DFT results

Formula & Symmetry & System & Method & Remark & Result & experiment \\
\hline
MnCuO2 & C2/m, #12 & - & r2SCAN+U & without scattering by spins & lattice thermal conductivity along the a axis at 300 K from the Boltzmann transport equation with r2SCAN+U 10.44 W m-1 K-1; b-axis lattice thermal conductivity κl at T = 300 K from Boltzmann transport theory at the r²SCAN+U level 28.91 W m-1 K-1; c-axis lattice thermal conductivity at 300 K from the Boltzmann transport equation with r2SCAN+U 30.47 W m-1 K-1; largest principal value of the r2SCAN+U BTE lattice thermal conductivity tensor at 300 K 31.16 W m-1 K-1; directionally averaged isotopically pure lattice thermal conductivity κ_lat at 300 K from the Boltzmann transport equation with r²SCAN+U 23.69 W m-1 K-1 & - \\
CrAs & P63/mmc & - & DFT-PBEsol & - & 300 K current-weighted mean free path of conduction electrons 7.1 nm; magnitude of the current spin polarization 0.0 % & - \\
Ni3Ti5 & P4/mmm, #123 & - & rev-vdW-DF2 & - & density of states N(E) averaged over approximately EF ± 0.2 eV 1.124 states/eV per atom & - \\
orthorhombic perovskite magnesium metatitanate & - & - & vdW-DF2 & - & V/N 10.4 Å3/atom & MgTiO3 (R-3): volume = 10.25 Å³/atom (diffraction) \\
Ba3TaAs3O & Pnma & (011) surface, ending in BaAs over BaAs and TaO & r2SCAN+rVV10 & - & occupied surface-state energy relative to the VBM 0.19 eV; scalar surface stress ½ Tr f (positive if tensile) 0.7 N/m & - \\
TaRb2OCl5 & I4mm, #107 & - & r2SCAN+rVV10 & - & energy above the convex hull 23 meV/atom; cohesive energy Ec 4.35 eV per atom; calculated density 3.82 g/cm³; E_form (SOC) -2.194 eV per atom & - \\
In2Hf & P4/mmm, #123 & - & DFT-PBEsol & - & density of states N(E) averaged over approximately EF ± 0.2 eV 0.690 states/eV per atom; average electron speed at the Fermi level 5.350 10⁵ m/s; Voigt–Reuss–Hill shear modulus 28.45 GPa; polycrystalline Young's modulus (Hill) 76.31 GPa; elastic stiffness coefficient c11 129.1 GPa; elastic stiffness coefficient c12 34.43 GPa & - \\
Y3Pd2 & R-3 & - & DFT (r2SCAN) & - & calculated density 6.49 g/cm³; signed distance to the hull of all other phases (positive above) 12 meV/atom; cohesive energy Ec 4.85 eV per atom; N(EF) 1.04 per eV per atom & - \\
Mo4NbTa2Ti (11-20) & R-3m, #166 & 9.0-Å-thick slab & DFT (r2SCAN) & - & electron work function 4.60 eV & - \\
V2Se3 & P-1, #2 & - & hybrid DFT (HSE06) & - & calculated band gap 0.00 eV & - \\
C8H6ClNO & P21/c & - & r2SCAN+rVV10 & - & electron band mass 2.90 m₀ & - \\
ZrZnGe2 & P4/nmm & - & DFT (r2SCAN) & - & real part of the dielectric function at 633 nm 4.0; imaginary part of the dielectric function at 633 nm 27 & - \\